Calculated properties

According to DFT (r2SCAN), the (100) surface of WCo2Pt (space group I-4m2) (3.7 Å film) has a mean NN distance of 2.544 Å, a slab thickness between the outermost nuclei of 2.210 Å and a shortest interatomic distance of 2.526 Å.
At the DFT (r2SCAN) level, monoclinic LaNbO₄ (space group P2/c, no. 13) shows a G-modulus of 56.8 GPa, a Young's modulus (Y) of 151 GPa, a Poisson's ratio σ of 0.33, a crystallographic density Dx of 5.94 g cm⁻³, a bulk modulus (K) of 140 GPa and an A^U of 0.32. As measured, LaNbO4 (C2/c) has a bulk modulus of 111 GPa (high-pressure study to 3.3 GPa). As measured, LaNbO4 (monoclinic, C2/c) has a density of 5.906 g/cm³ (powder, X-ray density, XRD unit cell).